First-principles data

At the r2SCAN level, Cs2NaAl3F12 in R-3m, No. 166 shows an electron Fröhlich coupling constant of 5.40, a polaron binding energy for electrons of 204 meV, a m*_pol (electron) of 2.4 m0 and a mean energy of the longitudinal polar phonons of 35 meV.
According to HSE06, HoN in Fm-3m (on the r2SCAN structure) (remark: 4f levels left out) has a computed E_g of 0.86 eV. Experiment gives HoN (Fm-3m) a smallest direct gap of 1.48 eV (film, optical spectroscopy).
According to r2SCAN, Y4Pt3 in R-3, No. 148 has an unscreened plasma frequency of 2.08 eV, an rms Fermi velocity ⟨v_F²⟩^(1/2) of 2.61 ×10⁵ m/s, a ρ_0 × λ of 31.5 ×10⁻¹⁶ Ω m², a ħω_p,min of 1.99 eV, a maximum plasma energy ħω_p of 2.12 eV and a ρλ along the most favorable axis of 30.3 ×10⁻¹⁶ Ω m².
According to r2SCAN+rVV10, Y5Zn2Te2 in Cmcm, No. 63 has an unscreened plasma frequency of 1.87 eV, an rms Fermi velocity ⟨v_F²⟩^(1/2) of 2.27 ×10⁵ m/s, a ρ_0 × λ of 36.4 ×10⁻¹⁶ Ω m², a ħω_p,min of 0.91 eV, a maximum plasma energy ħω_p of 2.78 eV and a ρλ along the most favorable axis of 18.2 ×10⁻¹⁶ Ω m².